DFT results

monoclinic KLa<sub>2</sub>V<sub>3</sub>O<sub>9</sub> [C2/m, #12], double counting: fixed, kelvin: 600 by PBEsol+DMFT at 600 K with a fixed double counting, paramagnetic -> paramagnetic DMFT band gap 0.0 eV, correlation-induced mass enhancement calculated with DMFT 2.1, Sommerfeld parameter γ per f.u. in dynamical mean-field theory (DMFT) 35.2 mJ/(mol K²), largest long-lived local moment along one axis in paramagnetic DMFT 0.9 Bohr magnetons, largest equal-time local moment along one axis in DMFT 1.72 Bohr magnetons
rhombohedral Sr<sub>2</sub>BiFeO<sub>6</sub> [R32, #155], double counting: following, kelvin: 600 by PBEsol+DMFT at 600 K, paramagnetic -> paramagnetic DMFT band gap 0.0 eV, largest long-lived local moment along one axis in paramagnetic DMFT 4.5 Bohr magnetons, largest equal-time local moment along one axis in DMFT 4.57 Bohr magnetons
FeB3 [C2/m], double counting: fixed, kelvin: 600 by PBEsol+DMFT at 600 K with a fixed double counting, paramagnetic -> paramagnetic DMFT band gap 0.0 eV, correlation-induced mass enhancement calculated with DMFT 1.4, Sommerfeld parameter γ per f.u. in dynamical mean-field theory (DMFT) 5.1 mJ/(mol K²), largest long-lived local moment along one axis in paramagnetic DMFT 0.3 Bohr magnetons, largest equal-time local moment along one axis in DMFT 1.68 Bohr magnetons
full-Heusler ScCo<sub>2</sub>Sn by PBEsol+DMFT at 600 K with a fixed double counting, paramagnetic -> paramagnetic DMFT band gap 0.0 eV, correlation-induced mass enhancement calculated with DMFT 2.1, Sommerfeld parameter γ per f.u. in dynamical mean-field theory (DMFT) 39.2 mJ/(mol K²), largest equal-time local moment along one axis in DMFT 1.44 Bohr magnetons, largest long-lived local moment along one axis in paramagnetic DMFT 0.5 Bohr magnetons
rhombohedral KCrTe<sub>2</sub> [R-3m, #166], double counting: following, kelvin: 600 by PBEsol+DMFT at 600 K, paramagnetic -> paramagnetic DMFT band gap 0.6 eV, largest long-lived local moment along one axis in paramagnetic DMFT 3.4 Bohr magnetons, largest equal-time local moment along one axis in DMFT 3.63 Bohr magnetons
cubic ZrCoNi<sub>4</sub> [F-43m, #216], double counting: fixed, kelvin: 600 by PBEsol+DMFT at 600 K with a fixed double counting, paramagnetic -> paramagnetic DMFT band gap 0.0 eV, largest long-lived local moment along one axis in paramagnetic DMFT 1.6 Bohr magnetons, largest equal-time local moment along one axis in DMFT 1.84 Bohr magnetons
cubic MnRuSb [F-43m, #216], double counting: fixed, kelvin: 600 by PBEsol+DMFT at 600 K with a fixed double counting, paramagnetic -> paramagnetic DMFT band gap 0.0 eV, largest long-lived local moment along one axis in paramagnetic DMFT 3.5 Bohr magnetons, largest equal-time local moment along one axis in DMFT 3.68 Bohr magnetons
LaCo2B2 [I4/mmm], double counting: fixed, kelvin: 600 by PBEsol+DMFT at 600 K with a fixed double counting, paramagnetic -> paramagnetic DMFT band gap 0.0 eV, correlation-induced mass enhancement calculated with DMFT 1.2, Sommerfeld parameter γ per f.u. in dynamical mean-field theory (DMFT) 5.9 mJ/(mol K²), largest long-lived local moment along one axis in paramagnetic DMFT 0.1 Bohr magnetons, largest equal-time local moment along one axis in DMFT 1.42 Bohr magnetons [expt.: LaCo2B2 (I4/mmm): band gap 0 eV (metallic, no gap)]
monoclinic LuTi<sub>2</sub>Se<sub>4</sub> [C2/m, #12], j: 0.5, double counting: fixed, kelvin: 600 by PBEsol+DMFT at 600 K with J = 0.5 eV and a fixed double counting, paramagnetic -> paramagnetic DMFT band gap 0.0 eV, correlation-induced mass enhancement calculated with DMFT 1.8, Sommerfeld parameter γ per f.u. in dynamical mean-field theory (DMFT) 32.5 mJ/(mol K²), largest long-lived local moment along one axis in paramagnetic DMFT 0.7 Bohr magnetons, largest equal-time local moment along one axis in DMFT 1.66 Bohr magnetons
tetragonal Mn<sub>2</sub>TlAsTe [I4mm, #107], double counting: following, kelvin: 600 by PBEsol+DMFT at 600 K, paramagnetic -> paramagnetic DMFT band gap 0.8 eV, largest long-lived local moment along one axis in paramagnetic DMFT 4.6 Bohr magnetons, largest equal-time local moment along one axis in DMFT 4.64 Bohr magnetons
triclinic NiV<sub>3</sub>S<sub>6</sub> [P1, #1], double counting: fixed, kelvin: 600 by PBEsol+DMFT at 600 K with a fixed double counting, paramagnetic -> paramagnetic DMFT band gap 0.0 eV, correlation-induced mass enhancement calculated with DMFT 1.9, Sommerfeld parameter γ per f.u. in dynamical mean-field theory (DMFT) 49.2 mJ/(mol K²), largest long-lived local moment along one axis in paramagnetic DMFT 1.0 Bohr magnetons, largest equal-time local moment along one axis in DMFT 2.03 Bohr magnetons
rhombohedral KCo<sub>4</sub>O<sub>8</sub> [R3m, #160], double counting: fixed, kelvin: 600 by PBEsol+DMFT at 600 K with a fixed double counting, paramagnetic -> paramagnetic DMFT band gap 0.0 eV, correlation-induced mass enhancement calculated with DMFT 1.8, Sommerfeld parameter γ per f.u. in dynamical mean-field theory (DMFT) 91.8 mJ/(mol K²), largest long-lived local moment along one axis in paramagnetic DMFT 0.6 Bohr magnetons, largest equal-time local moment along one axis in DMFT 1.46 Bohr magnetons
infinite-layer SrFeO<sub>2</sub>, double counting: following, kelvin: 600 by PBEsol+DMFT at 600 K, paramagnetic -> paramagnetic DMFT band gap 1.1 eV, largest long-lived local moment along one axis in paramagnetic DMFT 3.8 Bohr magnetons, largest equal-time local moment along one axis in DMFT 3.85 Bohr magnetons
orthorhombic Cs<sub>4</sub>CoS<sub>2</sub>I<sub>2</sub> [Immm, #71], double counting: following, kelvin: 600 by PBEsol+DMFT at 600 K, paramagnetic -> paramagnetic DMFT band gap 1.8 eV, largest long-lived local moment along one axis in paramagnetic DMFT 2.8 Bohr magnetons, largest equal-time local moment along one axis in DMFT 2.84 Bohr magnetons
tetragonal SrLaNiO<sub>4</sub> [I4mm, #107], double counting: following, kelvin: 600 by PBEsol+DMFT at 600 K, paramagnetic -> paramagnetic DMFT band gap 0.0 eV, correlation-induced mass enhancement calculated with DMFT 2.4, Sommerfeld parameter γ per f.u. in dynamical mean-field theory (DMFT) 7.8 mJ/(mol K²), largest long-lived local moment along one axis in paramagnetic DMFT 0.6 Bohr magnetons, largest equal-time local moment along one axis in DMFT 1.35 Bohr magnetons
orthorhombic LiRuO<sub>2</sub> [Pnnm, #58], double counting: following, kelvin: 600 by PBEsol+DMFT at 600 K, paramagnetic -> paramagnetic DMFT band gap 0.0 eV, correlation-induced mass enhancement calculated with DMFT 1.4, Sommerfeld parameter γ per f.u. in dynamical mean-field theory (DMFT) 8.2 mJ/(mol K²), largest long-lived local moment along one axis in paramagnetic DMFT 0.3 Bohr magnetons, largest equal-time local moment along one axis in DMFT 1.38 Bohr magnetons